Computed values

Mo₂NbTi in Fm3̄m
functional: MACE-MPA-0 (machine-learned potential)
bulk modulus: 182 GPa

Al₂InAs₃ in P3m1
functional: SevenNet-l3i5 (machine-learned potential)
bulk modulus: 59 GPa

Mg₇Tb in R3̄m
functional: PBE
bulk modulus: 37 GPa

cubic BAs, +3% [111] uniaxial strain
functional: PBEsol
bulk modulus: 127 GPa
observed: unstrained BAs (cubic, F-43m): bulk modulus = 148 GPa

rock-salt BaS in Fm-3m
functional: PBEsol
bulk modulus: 46 GPa
observed: bulk modulus = 55.6 GPa

PtSnO2 in R-3m
functional: PET-OMat-S (machine-learned potential)
bulk modulus: 111 GPa

rutile MgF₂ in P4₂/mnm, 6 GPa
functional: PBEsol
bulk modulus: 128 GPa
observed: MgF2 (P42/mnm) at ambient pressure: bulk modulus = 105.1 GPa (Brillouin scattering at room temperature)

Li₄HCl₃ in Pm3̄m
functional: PET-OMAD-S (machine-learned potential)
bulk modulus: 35 GPa

HoAsS in Pnma
functional: PBE
bulk modulus: 85 GPa

Fe₃Zr₂Si in P6₃/mmc
functional: r2SCAN
bulk modulus: 146 GPa

KTiNi5As2 in P4/mmm
functional: r2SCAN
bulk modulus: 74 GPa

CeB₂C in R3̄m
functional: PBE
bulk modulus: 160 GPa

ordered PtSi₀.₂₅Sn₀.₇₅ in Pm
functional: PET-MAD-S 1.6 (machine-learned potential)
bulk modulus: 129 GPa

Co₆WTa in P6̄m2
functional: r2SCAN
bulk modulus: 292 GPa

antifluorite Na₂S, +1% (001) biaxial strain
functional: PBEsol
bulk modulus: 28 GPa
observed: unstrained Na2S (antifluorite, Fm-3m): bulk modulus = 49.4 GPa (isothermal, literature value used as model input)

Be₃B₂O₃N₂ in Pmn2₁
functional: PBE
bulk modulus: 263 GPa

TiNa₂F₆ in P321
functional: r²SCAN+rVV10
bulk modulus: 38 GPa

Cu in Fm-3m
functional: PBEsol
bulk modulus: 165 GPa
observed: bulk modulus = 135.3 GPa (single crystal, from literature single-crystal elastic constants)

Zr₃Sc₄O₁₂ in R3
functional: PBE
bulk modulus: 181 GPa

SiGeO4 in I41md
functional: PET-OMAD-S (machine-learned potential)
bulk modulus: 253 GPa

Ga₂Al in Fm3̄m
functional: RPBE
bulk modulus: 47 GPa

Sn₄AuRb₃ in Pmmn
functional: r²SCAN+rVV10
bulk modulus: 18 GPa

hcp La in P63/mmc
functional: PBEsol
bulk modulus: 26 GPa
observed: La (dhcp, P63/mmc): bulk modulus = 24.3 GPa

HfTiO4 in Pca21
functional: r2SCAN
bulk modulus: 156 GPa
observed: HfTiO4 (columbite-type (alpha-PbO2), disordered cations, Pbcn): bulk modulus = 147 GPa (ceramic, 300 K, high-pressure x-ray diffraction)

2H-NbLiS₂ in P6₃/mmc
functional: PET-OMAD-S (machine-learned potential)
bulk modulus: 80 GPa

HgCs₆Te₄ in P6₃mc
functional: r²SCAN+rVV10
bulk modulus: 12 GPa

ScLaO₃ in P6̄m2
functional: PBEsol
bulk modulus: 117 GPa

MgGeN₂ in R3m
functional: PET-MAD-S 1.6 (machine-learned potential)
bulk modulus: 136 GPa

W₁₀C₉ in R3̄m
functional: r2SCAN
bulk modulus: 390 GPa

Y₂CaC in P3̄m1, spin polarisation off
functional: r2SCAN
bulk modulus: 47 GPa

W₃VN₄ in P6̄m2
functional: r2SCAN
bulk modulus: 384 GPa

ScP in Fm-3m, on the lattice of ScAs
functional: r2SCAN
bulk modulus: 72 GPa